Simulation summary

m-HfO₂ was studied in r²SCAN, quasi-harmonic to first order, at constant pressure, with the electrons' part, if any, where its heat capacity at constant pressure at 300 K (r2SCAN) equals 57.0 J/(mol K). Measurements on HfO2 (P21/c) find a heat capacity of 60.3 J/(mol K) (298.15 K, evaluated compilation).

Within r²SCAN, quasi-harmonic to first order, at constant pressure, with the electrons' part, if any, NiSi₂ (Fm3̄m, no. 225) is found to have a heat capacity at constant pressure at 300 K (r2SCAN) of 65.4 J/(mol K).

AlIr₄Ta₃ (P4/mmm, no. 123) was studied in r²SCAN, quasi-harmonic to first order, at constant pressure, with the electrons' part, if any, where its heat capacity at constant pressure at 300 K (r2SCAN) equals 195.2 J/(mol K).

Within r²SCAN, quasi-harmonic to first order, at constant pressure, with the electrons' part, if any, NiHf₂ (I4/mcm, no. 140) is found to have a heat capacity at constant pressure at 300 K (r2SCAN) of 75.6 J/(mol K).